Computed values

Crystal & Symmetry & Functional & Remark & Result & lab value \\
\hline
Ti$_{2}$CSi MAX phase & - & DFT (r2SCAN) & - & density 4.374 g/cm³; mean distance to the nearest neighbour 2.259 Å; lattice constant a 3.051 Å; lattice constant c 12.79 Å; mean distance from the Si site to its 12 nearest neighbours 2.866 Å & a = 3.047, c = 12.804 Å (powder XRD) \\
Cr1 O3 Pb1 & Pm$\bar{3}$m & r2SCAN+U & - & density 8.91 g/cm³ & - \\
amorphous Al37Sr30B27Si6 oxide & - & r2SCAN+rVV10 & a learned potential made the glass & density 3.264 g/cm³; Young's modulus 63.517 GPa; mean coordination of the cations 4.779; mean bond length 2.075 Å; formation energy -3.088 eV/atom & - \\
Al1 Pt5 Te2 & I4/mmm & r2SCAN+D4 & - & density 13.42 g/cm³; energy above competing phases 14 meV/atom; states at Fermi level 0.36 per eV per atom & - \\
non-crystalline Hf$_{0.49}$Al$_{0.29}$Zr$_{0.22}$O$_{0.833}$N$_{0.681}$ & - & r2SCAN+rVV10 & a learned potential made the glass & density 7.335 g/cm³; Young's modulus 159.754 GPa; mean coordination of the cations 5.420; mean bond length 2.076 Å; formation energy -2.622 eV/atom & - \\
non-crystalline Si$_{0.89}$Al$_{0.11}$O$_{0.669}$N$_{0.851}$ & - & r2SCAN+rVV10 & a learned potential made the glass & density 2.86 g/cm³ & - \\
As2 Co1 Ru1 & P2$_{1}$/m & DFT (r2SCAN) & - & density 8.988 g/cm³; mean distance to the nearest neighbour 2.361 Å; lattice constant a 5.374 Å; lattice constant b 3.518 Å; lattice constant c 6.056 Å; β of the conventional cell 90.04 ° & - \\
Ag2 O5 S2 & P2$_{1}$/c & r2SCAN+rVV10 & - & density 4.79 g/cm³; energy above competing phases 31 meV/atom; cohesive energy 3.93 eV/atom & - \\
Cs5 Lu1 Ni4 O10 & I$\bar{4}$ & DFT (r2SCAN) & - & density 5.46 g/cm³; cohesive energy 4.28 eV/atom & - \\
Li$_{3}$PO$_{4}$ (lithium orthophosphate) & I$\bar{4}$2m & DFT (r2SCAN) & - & density 2.51 g/cm³; energy above competing phases 19 meV/atom; cohesive energy 5.00 eV/atom & Li3PO4 (orthorhombic): density = 2.41 g/cm³ \\
PbS (lead monosulfide) & C2/m & r2SCAN+rVV10 & - & density 5.76 g/cm³; energy above competing phases 104 meV/atom; cohesive energy 3.64 eV/atom & PbS (Fm-3m): cohesive energy = 574.2 kJ/mol, or 2.976 eV per atom (298.15 K, atomisation enthalpy at 298 K); PbS (galena, Fm-3m): density = 7.6 g/cm³ \\
Li2 N7 Zr5 & I4/mmm & DFT-PBEsol & - & density 5.93 g/cm³; energy above competing phases 72 meV/atom; states at Fermi level 0.07 per eV per atom & - \\